Computed values

AgPd12Mn3 (space group P4/mmm)
functional: DFT (r2SCAN)
nearest-neighbour Mn–Pd distance: 2.74 Å
shortest Pd–Pd distance: 2.75 Å
nearest-neighbour Pd–Ag distance: 2.77 Å

RuBiBa2O6 (space group P63/mmc)
functional: DFT (r2SCAN)
electron effective mass: 8.80 m_e

ScGaSiO5 (space group P4mm)
functional: DFT (r2SCAN)
theoretical density: 4.11 g/cc
signed distance to the hull of all other phases (positive above): 271 meV atom⁻¹
cohesive energy: 5.96 eV atom⁻¹

MnMg2SrN4 (space group Pmn21)
functional: r2SCAN + SOC
magnetization due to electron spin: 0.11 T

PtLaCa2 (space group Cmcm)
functional: DFT (r2SCAN)
ωp: 2.34 eV
r.m.s. Fermi speed: 2.69 ×10⁵ m/s
electrical resistivity times electron MFP: 25.8 ×10⁻¹⁶ Ω m²
lowest plasma frequency ωp: 2.04 eV
ωp,max: 2.53 eV
resistivity × MFP along the best axis: 21.6 ×10⁻¹⁶ Ω m²

C20H22N4O6S2 (space group P-1)
functional: r2SCAN+rVV10
electron density-of-states effective mass: 9.3 m_e
CB effective density of states at 300 K: 7.1e+20 cm⁻³
energy offset of the second conduction band from the first: 0.37 eV
mdh*: 23 m_e
effective valence band density of states (300 K): 2.7e+21 cm⁻³
energy offset between the first and second valence bands: 0.39 eV

Sn2RbK3As4 (space group Cm)
functional: MACE-MPA-0 (machine-learned potential)
V/N: 35.4 Å^3/atom

Ge4C (space group R3m), (0001) in-plane biaxial strain of +1%
functional: HSE12
strain-induced change in total energy: 2.392 meV atom⁻¹
half-trace of the in-plane stress tensor (compression negative): 2.063 GPa

HfZrAg (space group I4mm), (110) surface, 4.5 Å film
functional: rev-vdW-DF2
WF: 4.01 eV

AlAu4Ag2Ba2 (space group I4/mmm)
functional: DFT (r2SCAN)
width of the energy range where the principal components of Re ε differ in sign: 0.00 eV
average imaginary part of the interband relative permittivity (800–2500 nm): 26

Nb2FePtSn2 (space group I-42d), neutral Nb vacancy, 24-atom cell
functional: hybrid DFT (HSE06)
calculated ε(lowest unoccupied) − ε(highest occupied): 0.000 eV
net spin magnetization integrated over the cell: 5 μB
largest on-site spin moment: 2.641 μB

AlCo2Er2 (space group Immm)
functional: DFT (r2SCAN)
per-atom electron population of the occupied Er(5d) states: 2.2
occupied Er 5d band centre relative to EF: -2.19 eV
per-atom electron population of the occupied Co(3d) states: 7.9
occupied Co 3d band centre relative to EF: -1.91 eV
per-atom electron population of the occupied Al(3p) states: 2.4
occupied Al 3p band centre relative to EF: -2.63 eV

VNiO3 (space group P-1), at a temperature of 300 K
functional: r2SCAN+U
lattice thermal conductivity κL in the a direction: 13 W/mK
κL,b: 12 W/mK
c-axis phonon thermal conductivity kph: 12 W/mK

OsTiP (space group P-62m)
functional: DFT (r2SCAN)
interband part of Im ε(ω) at a photon energy of 3 eV: 18
interband part of Im ε(ω) at a photon energy of 5 eV: 9.1

kappa-AlCo3C
functional: DFT (r2SCAN)
V/N: 10.0 Å^3/atom

C20H20S2 (space group P-1)
functional: r2SCAN+rVV10
single-crystal elastic constant C11: 16.5 GPa
single-crystal elastic constant C12: 7.6 GPa
single-crystal elastic constant C13: 11.8 GPa
single-crystal elastic constant C22: 17.7 GPa
single-crystal elastic constant C23: 12.7 GPa
single-crystal elastic constant C33: 16.3 GPa

SnGa2Y2 (space group Cmmm)
functional: DFT (r2SCAN)
λ at the reflectance dip: 500 nm
dip reflectance: 46 %

ordered Sc0.5In0.5N (space group P-4m2)
functional: DFT (r2SCAN)
V/N: 15.0 Å^3/atom

PtSnTiSe6 (space group P312), P = 8 GPa
functional: SCAN+rVV10
V/N: 20.6 Å^3/atom

Li3N (space group P6/mmm), holes
functional: r2SCAN + SOC
Seebeck coefficient α for a doping density of 1e+18/cm³ at 600 K: 727 uV/K
Seebeck coefficient α for a doping density of 1e+19/cm³ at 600 K: 529 uV/K
Seebeck coefficient α for a doping density of 1e+20/cm³ at 600 K: 333 uV/K
Seebeck coefficient α for a doping density of 1e+21/cm³ at 600 K: 155 uV/K

V4CSe5 (space group C2/m)
functional: DFT (r2SCAN)
Pugh's ratio B/G: 1.07
P-wave velocity VP: 3.73 km/s
shear-wave speed cs: 2.41 km/s
mean sound velocity vm: 2.64 km/s
Debye temperature TD: 301 K
κL,min: 0.69 W/mK

CuAl(SO4)2Cl·14H2O (space group P-1)
functional: r2SCAN+U+rVV10
magnitude of the Al quadrupole coupling constant: 1.61 MHz
position of the highest-frequency peak in the aluminum NQR spectrum: 0.451 MHz
Vzz at the S nucleus: -0.50 ×10²¹ V/m²
η of the EFG at S: 0.97
magnitude of the S quadrupole coupling constant: 0.835 MHz
position of the highest-frequency peak in the sulfur NQR spectrum: 0.479 MHz

SrIrVO6 (space group C2)
functional: r2SCAN shifted to the HSE06 gap
calculated absorption onset relative to the band gap: 0.01 eV
photon energy hν at the 10 per micron onset of direct absorption: 2.23 eV
α at 589 nm (direct transitions only): 5.1 per μm
ideal solar cell efficiency for a 0.5 μm thick absorber with direct absorption only: 25.1 %

Mg3HgSTe3 (space group P3m1)
functional: DFT (r2SCAN)
minimum optical phonon frequency ω_min at the Γ point (imaginary modes negative): 22.14 cm-1

SnAuY (space group P63mc)
functional: PBEsol + SOC
resistivity ρa at T = 300 K: 37 uOhm cm
c-axis resistivity at 300 K: 100 uOhm cm

ordered Ba0.5Ca0.5Si (space group Amm2)
functional: DFT (r2SCAN)
interband part of Im ε(ω) at a photon energy of 0.5 eV: 9.5
interband part of Im ε(ω) at a photon energy of 0.75 eV: 9.9
interband part of Im ε(ω) at a photon energy of 1 eV: 9.0
interband part of Im ε(ω) at a photon energy of 1.25 eV: 8.4
interband part of Im ε(ω) at a photon energy of 1.5 eV: 8.0
interband part of Im ε(ω) at a photon energy of 2 eV: 11

Al2CaAs2 (space group R-3m)
functional: r2SCAN shifted to the HSE06 gap
static index of refraction (electronic only): 3.11
ε∞: 9.68
real part of the complex refractive index at 589 nm: 3.70
Δn (long-wavelength limit): 0.068
Δn(589 nm): 0.410
photon energy hν at the 1 per micron onset of direct absorption: 1.99 eV

MgTi2O4 (space group P1)
functional: r2SCAN+U
mean Mg Bader volume: 4.7 Å³
mean Ti Bader volume: 8.7 Å³
mean O Bader volume: 13.9 Å³

glassy Ta0.5Ti0.3La0.2O2.15
functional: r2SCAN+rVV10
remark: a learned potential made the glass
κ_min (Cahill-Pohl, 300 K): 0.85 W/mK
Cahill-Pohl lower limit to the thermal conductivity at high T: 0.93 W/mK
compressional wave velocity: 4.52 km/s
transverse speed of sound: 2.42 km/s

BiP3O9 (space group P21/c), at 300 K
functional: DFT (r2SCAN)
phonon frequency below which 50% of the heat is carried for a grain size of 100 nm: 50 cm-1
phonon frequency below which 90% of the heat is carried for a grain size of 100 nm: 319 cm-1

M-yttrium tantalate (space group C2/c), point defect Lu_Y, sublattice concentration 1/4
functional: WC
calculated widest DOS gap near the Fermi level EF: 4.019 eV
calculated ε(lowest unoccupied) − ε(highest occupied): 4.019 eV
expt.: undoped YTaO4 (C2/c): optical gap 5.0 eV (single crystal, absorption edge from Tauc plots of polarized transmittance)

SnS2 (tin disulfide) (space group Fd-3m), point defect V_Sn
functional: hybrid DFT (HSE06)
remark: further charges may be stable
(4+/2+) CTL above the VBM: 0.31 eV
(4+/2+) CTL below the CBM: 1.77 eV
(2+/0) CTL above the VBM: 1.08 eV
(2+/0) CTL below the CBM: 1.00 eV